DFT results

## MnFe14Ge (Cmmm)
r2SCAN results
Mn 3d orbital occupancy per atom: 5.8
DOS-weighted average of E − E_F over occupied Mn 3d states: -1.79 eV
Fe 3d orbital occupancy per atom: 6.8
DOS-weighted average of E − E_F over occupied Fe 3d states: -2.34 eV
Ge 4s orbital occupancy per atom: 1.5
DOS-weighted average of E − E_F over occupied Ge 4s states: -9.82 eV

## hulsite (Fe3O2(BO3))
r2SCAN+U results
DOS effective mass m_d* of the conduction band: 4.3 m_0
CB effective density of states at room temperature: 2.2e+20 per cm³
splitting between the lowest CB and the next like-spin CB: 0.42 eV
effective mass (holes): 8.2 m_0
hole density-of-states effective mass: 11 m_0
N_V (300 K): 9.6e+20 per cm³

## orthorhombic InAl4P2As3 (Imm2, orthorhombic), Al-site Sn (site 1 of 4), 1 in 12
r2SCAN results
substitution energy: 2.24 eV

## triclinic La4Bi2O9 (P1, triclinic), O-site F
the study of a defect in HSE06 (with r2SCAN's lattice and size correction) results
acceptor transition level of the defect above the valence band maximum (HSE06): 2.52 eV
deepest defect level from the nearest band edge (HSE06): 1.12 eV
HSE06 donor transition level of the dopant below the conduction-band minimum: 1.12 eV

## monoclinic KSc5Po8 (C2/m, monoclinic)
r2SCAN+rVV10 results
total DOS at the Fermi energy calculated with SOC: 0.14 per eV per atom

## monoclinic K2UO2S2 (C2/m, monoclinic)
r2SCAN shifted to the HSE06 gap + spin-orbit coupling results
n(0): 2.06
electronic dielectric constant: 4.26
index of refraction n for 589 nm light: 2.26
double refraction at long wavelengths: 0.356
birefringence (λ = 589 nm): 0.627
absorption threshold for vertical transitions at α = 1 μm⁻¹: 2.39 eV

## monoclinic C10H10CoN4O4 (P21/c, monoclinic)
r2SCAN+rVV10 results
effective hole mass in the layer plane: 23 m_0
hole density-of-states effective mass: 13 m_0
N_V (300 K): 1.2e+21 per cm³
ΔE to next VB (same spin): 0.00 eV
depth of the opposite-spin valence-band top below the VBM: 0.54 eV

## hexagonal GdGa2 (P6/mmm, hexagonal)
r2SCAN results
net magnetization: 0.00 Bohr magnetons per atom

## PbTe2 (I4/mcm), (112) surface
r2SCAN results
vacuum work function: 4.29 eV

## TaP(103) [I41md]/La2SiO5(10-1) [P21/c]
r2SCAN+rVV10 with HSE06 band edges results
remark: this method failed a lab check: a barrier's change between two metals on one substrate
barrier height Φ_Bn: 2.46 eV
barrier height Φ_Bp: 3.78 eV

## cubic La4Ir6O19 (I23, cubic)
r2SCAN results
mean Bader atomic volume of lanthanum: 18.6 Å3
mean Bader atomic volume of iridium: 11.3 Å3
mean Bader atomic volume of oxygen: 12.1 Å3

## trigonal Mg2SeS (P3m1, trigonal), interstitial H
DD-RSH-CAM results
(−1/+1) thermodynamic transition level above the valence band edge: 3.06 eV
(−1/+1) thermodynamic transition level below the conduction band edge: 1.77 eV

## pyrochlore calcium pyroantimonate
r2SCAN + spin-orbit coupling results
r2SCAN gap with SOC: 0.56 eV
experiment: Ca2Sb2O7 (orthorhombic, Imma): band gap 4.5 eV (powder, UV-vis diffuse reflectance)

## Ca2TiRuO6 (P21/c)
r2SCAN results
magnetization: 0.21 T
spin polarization at E_F: -100 %

## hexagonal ThGe (P63/mmc, hexagonal)
r2SCAN results
cell volume per atom: 27.9 Å³ per atom
experiment: ThGe (Fm-3m): volume 27.63 Å³/atom (diffraction)

## trigonal Ba3CaGe2O6 (P-3m1, trigonal)
r2SCAN results
elastic modulus c11: 144 GPa
elastic modulus c12: 46.5 GPa
elastic modulus c13: 38.4 GPa
elastic modulus c33: 134 GPa
elastic modulus c44: 37.3 GPa
elastic modulus c14: -6.7 GPa

## rhombohedral Rb3Tl3PuBr8 (R-3m, rhombohedral)
r2SCAN+U results
calculated bandgap: 0.38 eV

## Ru2RhGa3 (Cmmm)
r2SCAN results
Ga 4p orbital occupancy per atom: 2.0
DOS-weighted average of E − E_F over occupied Ga 4p states: -4.08 eV

## rhombohedral Ge3Si4C3 (R3m, rhombohedral), on the lattice of Sn3Si4C3
SCAN+rVV10 results
calculated bandgap: 0.00 eV

## RbMnSnBr5 (C2/c)
HSE06 results
calculated minimum direct energy gap: 3.41 eV
calculated energy gap including spin-orbit interaction: 3.15 eV

## amorphous Ge26Te56Se18 (at.%)
r2SCAN with HSE06's shift results
remark: a learned potential made the glass
real part of the refractive index at 1550 nm: 3.913

## MnTeS (P2/m)
r2SCAN+rVV10 results
average Bader charge of Mn: 1.09 e
average Bader charge of Te: -0.25 e
average Bader charge of S: -0.84 e

## tetragonal Ti4AlBi2 (I4/mcm, tetragonal)
r2SCAN results
nearest-neighbour Al–Al distance: 2.52 angstrom
first-neighbor distance r(Ti–Al): 2.70 angstrom
first-neighbor distance r(Ti–Bi): 2.91 angstrom

## monoclinic Pb2WO5 (C2/m, monoclinic), holes
HSE06 + spin-orbit coupling results
Seebeck coefficient at room temperature and a carrier concentration of 1e+18 cm⁻³: 633 uV/K
Seebeck coefficient at room temperature and a carrier concentration of 1e+19 cm⁻³: 435 uV/K
Seebeck coefficient at room temperature and a carrier concentration of 1e+20 cm⁻³: 237 uV/K
Seebeck coefficient at room temperature and a carrier concentration of 1e+21 cm⁻³: 57 uV/K

## monoclinic La5O2NS4 (P21/m, monoclinic)
HSE06+D3 results
calculated minimum direct energy gap: 2.61 eV
D_calc: 5.24 g cm⁻³
decomposition energy ΔE_d (compound minus competing phases): 146 meV per atom

## Mg3Si2O5(OH)4 (P31m)
r2SCAN and r2SCAN+rVV10 results
ε_s: 5.3
experiment: Mg3Si2O5(OH)4 (serpentine): static permittivity 6.1 (microwave or radio frequency)

## monoclinic Tl2Mn2VSe4 (C2/m, monoclinic)
r2SCAN shifted to the HSE06 gap results
calculated optical absorption onset relative to E_g: 0.56 eV
absorption threshold for vertical transitions at α = 10 μm⁻¹: 2.72 eV
linear absorption coefficient (direct transitions, 589 nm): 0.00 per μm
theoretical maximum power conversion efficiency of a 0.5 μm thick solar cell from direct absorption: 11.8 %

## cubic MgNbRu2 (Fm-3m, cubic)
r2SCAN results
ε″ (interband, 0.5 eV): 64
ε″ (interband, 0.75 eV): 23
ε″ (interband, 1 eV): 18
ε″ (interband, 1.25 eV): 13
ε″ (interband, 1.5 eV): 19
ε″ (interband, 2 eV): 28

## CdSe(100) [F-43m]/InGaAs2(001) [P-4m2] [zincblende (100)] stack, coincidence cell 4
r2SCAN+rVV10 with HSE06 band edges results
remark: not checked against measurements
valence band offset ΔE_v (positive if lower in InGaAs2): -0.71 eV
conduction band offset ΔE_c (positive if lower in InGaAs2): 0.12 eV

## tetragonal Ca2RhPd (P4/mmm, tetragonal)
r2SCAN results
lightness in the CIE L*a*b* color space: 83
redness (a*): 1
b* value: 11
colour coordinate C* (CIELAB): 11

## trigonal Cr3SeI7 (P3m1, trigonal)
r2SCAN+U+rVV10 results
opposite-spin valence band edge below the VBM: 0.12 eV
opposite-spin conduction band edge above the CBM: 1.68 eV

## orthorhombic bismuth tantalate, at 300 K
r2SCAN results
frequency ω at which the normalized cumulative κ_L reaches 50%: 56 cm^-1
frequency ω at which the normalized cumulative κ_L reaches 90%: 273 cm^-1